Calculated properties

formula	symmetry	case	measured	theory	remark	result
Ti2AsSe6	#12	-	-	r2SCAN+rVV10	-	average Bader volume of Ti 9.5 Å3; average Bader volume of As 15.6 Å3; average Bader volume of Se 28.8 Å3
MoTiW2Si4	#6	-	-	r²SCAN	-	bulk resistivity at room temperature 75.5 uOhm cm
TaAs	I41md	at 600 K	-	r²SCAN	-	median mean free path Λ of thermal energy carriers 68 nm; median vg of heat-carrying phonons 2.7 km/s; κ-weighted median phonon relaxation time 24 ps
filled skutterudite Ir4BaAs12	-	-	-	r²SCAN	-	average net Bader charge per Ba atom 1.30 e; average net Bader charge per Ir atom -0.33 e; average net Bader charge per As atom 0.00 e
Si3TeO8	C2	on the lattice of TeSe3O8	-	GGA-PBEsol	-	mean nearest-neighbor separation 1.652 Å; average Si-site bond length (first coordination sphere) 1.625 Å
Y2Pt9Bi	P4/mmm	-	-	r²SCAN	-	free-carrier plasma frequency 3.04 eV; RMS Fermi velocity 3.69 ×10⁵ m/s; ρ0 × λ 22.4 ×10⁻¹⁶ Ω m²; smallest principal plasma frequency 2.84 eV; maximum plasma frequency 3.14 eV; best-axis ρλ 21.8 ×10⁻¹⁶ Ω m²
V3WMo4	P4/mmm	-	-	r²SCAN	-	elastic tensor component C11 373 GPa; elastic tensor component C12 224 GPa; elastic tensor component C13 160 GPa; elastic tensor component C33 445 GPa; elastic tensor component C44 72.1 GPa; elastic tensor component C66 142 GPa
Sr3B6O11F2	#4	lithium dopant on a strontium site, at (0.02, 0, 0.24) on Wyckoff site 2a, growth optimized to form this defect	-	r2SCAN with HSE06 band edges	further charges may be stable	E_f(q = 0, EF = E_VBM) 2.12 eV; E_f(q = -1, EF = E_VBM) 3.92 eV
CoFeTi6	#139	-	-	r²SCAN	-	free-carrier plasma frequency 3.75 eV; RMS Fermi velocity 2.87 ×10⁵ m/s; ρ0 × λ 10.8 ×10⁻¹⁶ Ω m²; smallest principal plasma frequency 2.91 eV; maximum plasma frequency 4.11 eV; best-axis ρλ 9.10 ×10⁻¹⁶ Ω m²
ZnPd14Mg	#123	-	-	r²SCAN	-	imaginary part of the interband dielectric function at 3 eV 10; imaginary part of the interband dielectric function at 5 eV 5.3
GaTi6Sb	#200	-	-	r²SCAN	-	Ti 3d partial density of states at the Fermi level per eV per Ti atom 1.15; Ga 4s partial density of states at the Fermi level per eV per Ga atom 0.012; Ga 4p partial density of states at the Fermi level per eV per Ga atom 0.21; Sb 5s partial density of states at the Fermi level per eV per Sb atom 0.015; Sb 5p partial density of states at the Fermi level per eV per Sb atom 0.10
Pt4Rh3Co2	#12	-	-	r²SCAN	-	density of states at the Fermi level with spin-orbit coupling 0.94 per eV per atom; cohesive energy including spin-orbit coupling 5.13 eV/atom
Co2MnSn	Fm-3m	-	formation enthalpy -62.5 kJ/mol (at 298 K, by direct synthesis calorimetry)	LAK	-	enthalpy of formation 0.03 eV/atom
NaNbSeS	P63mc	-	-	r²SCAN	-	electron DOS effective mass 2.1 m0; Nc at 300 K 7.8e+19 per cm³; energy separation to the next conduction band 0.54 eV; mh* 0.70 m0; density-of-states mass md* for holes 0.70 m0; NV (300 K) 1.5e+19 per cm³
C10H10CuN6O6	P-1	-	-	r2SCAN+rVV10	-	NV (300 K) 1e+21 per cm³; energy offset ΔE to the next same-spin valence band 0.51 eV; separation of the valence-band edges of the two spin channels 0.22 eV
BeCdSSe	#115	-	-	PET-MAD-S 1.6 (machine-learned potential)	-	enthalpy of formation -0.87 eV/atom
Sc2Sr3O6 (103)	#139	outermost layer Sr, subsurface 2 O, from the bulk band edges	-	HSE	-	surface ionization potential (IP) 4.11 eV
anticotunnite magnesium silicide	-	lead dopant on a magnesium site (12-fold site), 1/16 substitution	-	OFR2	doubtful: it includes the strain energy of another functional's geometry	substitutional energy 1.32 eV
Al7Cu5Sr	#44	-	-	r²SCAN	-	Cu 3d orbital occupancy per atom 9.7; occupied Cu 3d band centre relative to EF -3.78 eV; Al 3p orbital occupancy per atom 2.5; occupied Al 3p band centre relative to EF -3.79 eV
P63/mmc MoS2(0001)/Fmmm Rb2P3(111)	-	-	-	r2SCAN+rVV10	-	W_sep 0.362 J m-2; closest atomic contact across the interface 3.26 Å; potential step due to the interface dipole 1.91 eV
technetium tribromide	#59	-	-	r2SCAN+rVV10 shifted to the HSE06 gap	-	calculated E_onset − Eg 0.03 eV; photon energy at which the direct absorption coefficient reaches 10 μm⁻¹ 1.65 eV; α at 589 nm (direct transitions only) 5.2 per μm; maximum theoretical PV efficiency for a 0.5-micrometer-thick absorber (direct absorption only) 29.7 %
I-42d AgAlTe2(110) on I-42d AgGaTe2(110)	-	-	-	r2SCAN+rVV10	not checked against measurements	band offset VBM(AgAlTe2) − VBM(AgGaTe2) -0.25 eV; band offset CBM(AgAlTe2) − CBM(AgGaTe2) 0.71 eV
BABF	#190	nitrogen dopant on an oxygen site	-	r2SCAN with HSE06 band edges	-	E(3+/2+) - E_VBM 0.83 eV; E_CBM - E(3+/2+) 7.47 eV; acceptor ionization energy (0/-) 3.48 eV; E_CBM - E(0/-) 4.82 eV
RhMgBaSi	#129	-	-	r²SCAN	-	DOS(EF) 0.35 per eV per atom